Simulation summary

| Compound | Symmetry | System | Method | Theoretical band gap [eV] | lab value |
|---|---|---|---|---|---|
| strontium calcium cadmium oxide (SrCa$_{2}$Cd$_{3}$O$_{6}$) | C2/m | - | M05 | 3.84 | - |
| InAgC$_{4}$N$_{4}$ | P$\bar{4}$3m | - | HSE06 | 5.74 | - |
| barium yttrium gold telluride (BaYAuTe$_{3}$) | Cmcm | - | HSE06 | 1.23 | - |
| In3Al4P7 | R3m | +1.2% uniaxial strain along [1-100] | HSE06 | 1.96 | - |
| strontium yttrium scandium telluride (Sr$_{3}$Y$_{3}$ScTe$_{8}$) | R$\bar{3}$m | - | HSE06 | 0.00 | - |
| Cu-Ag-In compound Cu$_{4}$AgIn | C2/m | fixed Au$_{4}$AgIn cell | LDA (VWN) | 0.00 | - |
| orthorhombic Ta$_{3}$N$_{5}$ | - | using the r²SCAN-relaxed structure | G₀W₀@r2SCAN | 2.19 | - |
| CuPSe$_{3}$ | C2/m | - | HSE06 | 0.90 | - |
| potassium magnesium chloride (KMgCl$_{3}$) | Pm$\bar{3}$m | - | GGA-PBEsol | 4.34 | - |
| InGe$_{3}$N$_{5}$ | P2$_{1}$ | - | r²SCAN | 1.92 | - |
| MnCoFe2Ni2 | P2/m | on the lattice of MnCoPt2Ni2 | GGA-PBEsol | 0.00 | - |
| tetragonal CsO$_{2}$ | I4/mmm | - | LDA | 0.00 | - |
| Rb$_{5}$As$_{2}$Br$_{2}$ | Cmce | - | HSE06 | 0.64 | - |
| GeI$_{2}$ | R$\bar{3}$m | - | HISS | 2.86 | GeI2 (P-3m1): band gap = 2.59 eV (optical measurement) |
| strontium aluminum titanium oxide (Sr$_{3}$Al$_{2}$TiO$_{8}$) | P$\bar{3}$m1 | - | r²SCAN | 2.88 | - |
| ZrGeO4 | I41/a | - | HISS | 6.77 | - |
| Ca$_{2}$Cs$_{4}$Cl$_{4}$IBr$_{3}$ | Amm2 | uniaxial strain ε = +1% along [010] | HSE06 | 5.44 | - |
| HfPtO4 | Cmmm | - | DD-RSH-CAM | 2.94 | - |
| Sb$_{2}$SeS$_{2}$ | R$\bar{3}$m | - | HSE06 | 0.88 | Sb2SeS2 (alloy, Pnma): band gap = 1.42 eV (film, optical transmission) |
| Ni2Pd5Pt2 | C2/m | - | HSE06 | 0.00 | - |
| calcium silver aluminum germanide (CaAgAl$_{4}$Ge$_{2}$) | R$\bar{3}$m | - | GGA-PBEsol | 0.00 | - |
| Y2ZnNi3 | R-3m | - | HSE06 | 0.00 | - |
| CoCr(BO3)2 | R-3 | - | GW (G₀W₀@r2SCAN) | 2.83 | - |
| Ag$_{3}$AsF$_{12}$ | P$\bar{1}$ | - | HSE06 | 1.57 | - |